V₂ReSi₆ (C222)
functional: DFT-r2SCAN
atomic volume: 12.6 Å³ per atom

Sc2Ru3Si (P63/mmc)
functional: DFT-r2SCAN
atomic volume: 15.8 Å³ per atom

CaIr₄ZnB₄ (F222)
functional: DFT-r2SCAN
atomic volume: 14.1 Å³ per atom

W₂Mo (I4/mmm)
functional: EAM (force field)
atomic volume: 15.9 Å³ per atom

blue gold (AuIn₂)
functional: DFT-PBEsol
atomic volume: 23.3 Å³ per atom
measured: volume 22.91 Å³/atom (diffraction)

BiInTe₃ (R3m)
functional: r2SCAN+rVV10
atomic volume: 36.6 Å³ per atom

fcc aluminum, -0.75% biaxial strain in the (001) plane
functional: DFT-PBEsol
remark: doubtful: the k-mesh, or the interpolation on it, may be too coarse
atomic volume: 16.0 Å³ per atom
measured: unstrained Al (Fm-3m): volume 16.60 Å³/atom (diffraction)

TiTaC₂ (P4/mmm)
functional: DFT-PBEsol
atomic volume: 10.5 Å³ per atom

barium tetraborate (Pnma)
functional: r2SCAN+rVV10
atomic volume: 8.8 Å³ per atom

CsCu₃P₂ (P6₃/mmc)
functional: DFT-r2SCAN
atomic volume: 25.9 Å³ per atom

rock-salt RbI (Fm-3m)
functional: SCAN
atomic volume: 49.8 Å³ per atom
measured: volume 49.21 Å³/atom (diffraction)

Pb₂GaOsO₆ (C2/m)
functional: DFT-r2SCAN
atomic volume: 12.2 Å³ per atom

TiRhAl₂ (P4/mmm)
functional: MACE-MPA-0 (machine-learned potential)
atomic volume: 14.9 Å³ per atom

AlHTe (Pmn2₁)
functional: DFT-HSE06
atomic volume: 27.8 Å³ per atom

ilmenite-type lithium metaarsenate
functional: DFT-HSE06
atomic volume: 9.5 Å³ per atom
measured: volume 9.48 Å³/atom (diffraction)

KFe₃F₇ (R-3)
functional: r2SCAN+U+rVV10
atomic volume: 15.8 Å³ per atom

CsCl-type ScAg
functional: DFT-PBEsol
atomic volume: 19.4 Å³ per atom
measured: volume 19.86 Å³/atom (diffraction)

carbon dioxide-V
functional: DFT (LDA)
atomic volume: 7.4 Å³ per atom
measured: CO2 (Pa-3): volume 14.82 Å³/atom (150 K, diffraction)

delta-AuSn (P6₃/mmc), +1.6% biaxial strain in the (11-20) plane
functional: PET-MAD-S 1.6 (machine-learned potential)
atomic volume: 23.2 Å³ per atom
measured: unstrained AuSn (P63/mmc): volume 22.35 Å³/atom (diffraction)

Fe₂SeS₃ (Pm)
functional: DFT-PBE
atomic volume: 14.3 Å³ per atom

TlPbBr₃ (Cmcm)
functional: r2SCAN+rVV10
atomic volume: 33.9 Å³ per atom

gamma-SrRh₂As₂
functional: DFT-r2SCAN
atomic volume: 19.9 Å³ per atom

GdCu₃Ga₂ (Cmmm)
functional: DFT-r2SCAN
atomic volume: 15.6 Å³ per atom

LaNi₂Rh₂Si (Cmmm)
functional: DFT-r2SCAN
atomic volume: 15.4 Å³ per atom

B2 cobalt aluminide, +0.75% biaxial strain in the (111) plane
functional: DFT-PBEsol
atomic volume: 11.4 Å³ per atom

tetragonal hafnium oxide
functional: DFT-HSE06
atomic volume: 11.1 Å³ per atom
measured: HfO2 (P21/c): volume 11.53 Å³/atom (diffraction)

Cs₂TiGe₃O₉ (P-6c2)
functional: r2SCAN+rVV10
atomic volume: 15.2 Å³ per atom
measured: Cs2TiGe3O9 (P63/m): volume 15.46 Å³/atom (diffraction)

Mg₂Zn₃Ga (P6₃/mmc)
functional: DFT-r2SCAN
atomic volume: 16.5 Å³ per atom

iron phosphate (P1)
functional: DFT-r2SCAN
atomic volume: 18.4 Å³ per atom
measured: FePO4 (P3121): volume 13.94 Å³/atom (diffraction)

gallium phosphate (Imma)
functional: DFT-r2SCAN
atomic volume: 11.7 Å³ per atom
measured: GaPO4 (P3121): volume 12.60 Å³/atom (173 K, diffraction)

La₂CoN₃ (Immm)
functional: r2SCAN+rVV10
atomic volume: 14.6 Å³ per atom

LiCu3S8 (C2/m)
functional: DFT-r2SCAN
atomic volume: 16.6 Å³ per atom